First-principles data

[HSE06 hybrid DFT] RbLi2PuBr6 (R3): calculated energy band gap = 3.40 eV
[HSE06 hybrid DFT] GaAl2N3 (Cm): calculated energy band gap = 4.72 eV; vs expt.: GaAl2N3 (alloy, P63mc): band gap 4.87 eV (film, optical transmittance and reflectance)